{"compound": "silver tetrachloroaurate (AgAuCl4)", "space_group": "C2/c", "method": "HSE06+SOC", "undoped conductivity over relaxation time (best conducting, 900 K) [×10¹⁸ per Ω m s]": 0.00011, "undoped conductivity over relaxation time (second, 900 K) [×10¹⁸ per Ω m s]": 9.2e-05, "undoped conductivity over relaxation time (third, 900 K) [×10¹⁸ per Ω m s]": 4.5e-05}
{"compound": "Ba2In2Al", "space_group": "C2/m", "method": "DFT (r2SCAN)", "colour CIELAB (L*)": 75, "colour CIELAB (a*)": -2, "colour CIELAB (b*)": 0.00, "colour CIELAB (C*)": 2}
{"compound": "YZrCu4", "space_group": "P4/mmm", "method": "DFT (r2SCAN)", "plasma frequency [eV]": 3.61, "rms Fermi velocity [×10⁵ m/s]": 5.06, "resistivity times mean free path [×10⁻¹⁶ Ω m²]": 20.3, "lowest plasma frequency [eV]": 2.06, "highest plasma frequency [eV]": 4.17, "resistivity times mean free path along best axis [×10⁻¹⁶ Ω m²]": 15.2}
{"compound": "K2Cd3Te4", "space_group": "Pnma", "method": "r²SCAN+rVV10", "distance to the next valence band [eV]": 0.00}
{"compound": "Zr2AlGe", "space_group": "Amm2", "method": "DFT (r2SCAN)", "net magnetic moment [μB/atom]": 0.0}
{"compound": "B8O", "space_group": "Cm", "system": "evaluated at temperature T = 600 K", "method": "DFT (r2SCAN)", "lattice thermal conductivity (a) [W/(m K)]": 44, "lattice thermal conductivity (b) [W/(m K)]": 38, "lattice thermal conductivity (c) [W/(m K)]": 32}
{"compound": "K2Mg3Cl8", "space_group": "C2/m", "method": "r²SCAN+rVV10", "hole mass (along b) [m_e]": 2.8, "hole mass (at 2° from c) [m_e]": 9.3, "hole mass (at 2° from the normal to the bc plane) [m_e]": 45}
{"compound": "Li16Ta2ON8", "space_group": "R-3", "method": "DFT (r2SCAN)", "mean Bader basin volume (Li) [Å³]": 3.1, "mean Bader basin volume (Ta) [Å³]": 12.4, "mean Bader basin volume (O) [Å³]": 18.9, "mean Bader basin volume (N) [Å³]": 20.6}
{"compound": "Li2MnUSe4", "space_group": "P2/m", "method": "hybrid DFT (HSE06)", "calculated least direct gap [eV]": 1.78}
{"compound": "Ba3AuO", "space_group": "C2/m", "method": "r²SCAN+rVV10", "plasma frequency [eV]": 1.93, "rms Fermi velocity [×10⁵ m/s]": 2.65, "resistivity times mean free path [×10⁻¹⁶ Ω m²]": 40.6, "lowest plasma frequency [eV]": 1.57, "highest plasma frequency [eV]": 2.12, "resistivity times mean free path along best axis [×10⁻¹⁶ Ω m²]": 34.0}
{"compound": "CaLaIr4", "space_group": "F-43m", "method": "DFT (r2SCAN)", "states at the Fermi level per eV per atom of its element (Ca 3d)": 0.12, "states at the Fermi level per eV per atom of its element (La 5d)": 0.29, "states at the Fermi level per eV per atom of its element (La 4f)": 0.066, "states at the Fermi level per eV per atom of its element (Ir 5d)": 1.41}
{"compound": "Ba2PdGa4Ge3", "space_group": "P-4m2", "method": "DFT (r2SCAN)", "permittivity at 633 nm (ε1)": 0.74, "permittivity at 633 nm (ε2)": 22}
{"compound": "SrLaMgNbO6", "space_group": "I-4", "method": "DFT (r2SCAN)", "energy above hull [meV/atom]": 1, "cohesive energy [eV/atom]": 6.41, "density [g/cm³]": 5.79}
{"compound": "(Lu0.35Bi0.65)2Sn2O7", "space_group": "Fd-3m", "system": "random substitutional alloy", "method": "DFT (r2SCAN)", "remark": "The cell didn't keep the structure that is given, since the atoms of one kind of site moved 0.27 Å together, so its values are those of a distorted form", "mixing energy [meV/atom]": -9.1, "interaction parameter [eV per shared site]": -0.220, "density [g/cm³]": 8.35, "volume above Vegard's law [%]": 1.9}
{"compound": "AgMnI4", "space_group": "I-4", "method": "r²SCAN+U+rVV10", "electrons per atom (filled shells, Ag 4d)": 9.8, "band centre from the Fermi level (filled shells, Ag 4d) [eV]": -3.12, "electrons per atom (filled shells, Mn 3d)": 5.3, "band centre from the Fermi level (filled shells, Mn 3d) [eV]": -3.87, "electrons per atom (filled shells, I 5p)": 5.4, "band centre from the Fermi level (filled shells, I 5p) [eV]": -1.81}
{"compound": "Zr4AlN2", "space_group": "Cmcm", "method": "DFT (r2SCAN)", "resistivity times mean free path along worst axis [×10⁻¹⁶ Ω m²]": 45.0}
{"compound": "TiNbPtAl3", "space_group": "Amm2", "method": "hybrid DFT (HSE06)", "elastic Debye temperature [K]": 452.0}
{"compound": "ZrRhAs", "space_group": "F-43m", "system": "evaluated at temperature T = 300 K", "method": "DFT (r2SCAN)", "median free path (heat carriers) [nm]": 45, "median speed (heat carriers) [km/s]": 2.7, "median lifetime (heat carriers) [ps]": 16}
{"compound": "LiCuAlGaSe4", "space_group": "I-4", "method": "PBEsol+U", "volume [Å³/atom]": 22}
{"compound": "Ca7Ni4Sn13", "space_group": "P4/m", "method": "DFT (r2SCAN)", "remark": "metallic, and in good metals electrons carry most of the heat", "bulk over shear modulus": 1.87, "longitudinal sound speed [km/s]": 4.21, "transverse sound speed [km/s]": 2.35, "mean sound speed [km/s]": 2.62, "Debye temperature [K]": 270, "minimum lattice thermal conductivity [W/(m K)]": 0.60}
{"compound": "Nb6PtCu", "space_group": "Pm-3", "method": "DFT-PBEsol", "bulk modulus [GPa]": 205}
{"compound": "LiNbO3-type magnesium metasilicate", "method": "M06", "calculated smallest direct gap [eV]": 8.532, "expt.": "MgSiO3 (enstatite, Pbca): band gap = 8.8 eV (300 K, normal-incidence specular reflectance)"}
{"compound": "AgSn2TeS3", "space_group": "R-3m", "method": "r²SCAN+SOC", "remark": "The undoped crystal's own electrons and holes change the coefficient by 10 μV/K or more up to 10¹⁹ per cm³ at 300 K, up to 10²⁰ at 600 K and up to 10²¹ at 900 K, and the second set's often at heavier doping and lower temperature too. Those values, of which some even have their sign reversed, hang on the gap, and on giving electrons and holes the same relaxation time. r2SCAN usually makes a gap too narrow. HSE06 gives these bands a gap of 0.49 eV", "undoped conductivity over relaxation time (300 K) [×10¹⁸ per Ω m s]": 0.23, "undoped conductivity over relaxation time (600 K) [×10¹⁸ per Ω m s]": 2.7, "undoped conductivity over relaxation time (900 K) [×10¹⁸ per Ω m s]": 7.1}
{"compound": "Ca5Sb3F", "space_group": "I4/mcm", "system": "evaluated at temperature T = 300 K", "method": "r²SCAN+rVV10", "lattice thermal conductivity (a) [W/(m K)]": 1.2, "lattice thermal conductivity (b) [W/(m K)]": 1.2, "lattice thermal conductivity (c) [W/(m K)]": 1.4}
{"compound": "AgTlSe2", "space_group": "R-3m", "system": "+1.2% (11-20) biaxial strain", "method": "hybrid DFT (HSE06)", "lowest optical phonon at the zone centre (negative if imaginary) [cm⁻¹]": -69.73}
{"compound": "Sr2ScZn3Sn4", "space_group": "P-4m2", "method": "DFT (r2SCAN)", "resistivity times mean free path along worst axis [×10⁻¹⁶ Ω m²]": 100}
{"compound": "SrLaAu2P2", "space_group": "P-3m1", "system": "-3.6% axial strain in the [11-20] direction", "method": "PET-OMAD-S (machine-learned potential)", "lowest optical phonon at the zone centre (negative if imaginary) [cm⁻¹]": 62.60}
{"compound": "HoPd2Ge2", "space_group": "I4/mmm", "method": "DFT (r2SCAN)", "quadrupole coupling size (Ge) [MHz]": 19.0, "highest NQR line (Ge) [MHz]": 3.17}
{"compound": "BaMg2Ti2O7", "space_group": "Imm2", "system": "(110) slab, outermost layer half a layer of O, subsurface MgO, from the bulk band edges", "method": "DFT (r2SCAN)", "surface electron affinity [eV]": 3.7}
{"compound": "CoMnSc2O6", "space_group": "P21/c", "method": "r²SCAN+U and HSE06", "strongest infrared line [cm-1]": 441, "strongest infrared line's intensity [km/mol]": 1178, "total infrared intensity [km/mol]": 10310, "highest polar longitudinal frequency [cm-1]": 757}
{"compound": "C2H6AlCl3Te", "space_group": "Pbcm", "method": "r²SCAN+rVV10", "volume [Å³/atom]": 16, "expt.": "volume = 16.57 Å³/atom (100 K, diffraction)"}
{"compound": "MgFe6Ga6", "space_group": "Immm", "method": "DFT (r2SCAN)", "volume [Å³/atom]": 14}